r²SCAN run on TlAg2AlF6 in R-3 finished: calculated energy band gap = 3.21 eV
HSEsol run on VAu5 in P2/m, +0.75% biaxial strain parallel to (001) finished: calculated energy band gap = 0.00 eV
HSE run on BeMoN2 in P6_3mc finished: calculated energy band gap = 1.47 eV
HSE run on Li4Zr3S8 in P4_132 finished: calculated energy band gap = 2.38 eV
r2SCAN+U run on MgMo2O2(PO4)2 in P1 finished: calculated energy band gap = 1.33 eV
HISS run on BaSr2Ga2Si2, thin (010)-oriented layer, thickness ≈ 12 Å, indices referred to the ordered cell finished: calculated energy band gap = 0.00 eV
r²SCAN run on NaLaMgWO6 in Pc finished: calculated energy band gap = 3.55 eV
TASK run on Al4P3As in R3m finished: calculated energy band gap = 2.23 eV
HISS run on Cu3Se2 in R32, under 12 GPa pressure finished: calculated energy band gap = 0.00 eV
HSE run on ZnGa2SiN4 in Pmm2 finished: calculated energy band gap = 2.39 eV
HSE run on Y2CuGe4O12 in P-1 finished: calculated energy band gap = 4.30 eV
r²SCAN run on (010) YScTe3 surface in P2_1/m, 8.4 Å thick finished: calculated energy band gap = 1.20 eV
GGA-PBEsol run on HfZrCo2As2 in P-4m2, in the unit cell of HfZrIr2As2 finished: calculated energy band gap = 0.72 eV
HSE run on Bi2O2ICl in P4mm finished: calculated energy band gap = 2.34 eV; vs experiment: Bi2O2ICl (alloy, P4/nmm): band gap = 1.86 eV (optical absorption edge)
HSE run on TaPt5 in P2/m finished: calculated energy band gap = 0.00 eV
HSE run on InCrBr2F in P4/mmm finished: calculated energy band gap = 0.97 eV
DFT-LDA run on TiZr3O8 in P-4m2 finished: calculated energy band gap = 2.26 eV
HSE run on lanthanum fluoride molybdate in P2_1/c finished: calculated energy band gap = 5.46 eV
HSE run on (110) TaNb2Mo3 surface in Amm2, 7.8 Å thick finished: calculated energy band gap = 0.00 eV
r²SCAN run on Co3Pt4Cu5 in P3m1, ε = +1.5% along [11-20], all other strain components zero finished: calculated energy band gap = 0.00 eV
HSE run on Cd2Sn2Sb3P in C2 finished: calculated energy band gap = 0.35 eV
HSE run on BaPbS3 in Pnma finished: calculated energy band gap = 0.49 eV
HSE run on C16H14CoN2O5 in P-1 finished: calculated energy band gap = 3.23 eV
r2SCAN+U+rVV10 run on CsCuCo2Cl8 in R-3 finished: calculated energy band gap = 0.26 eV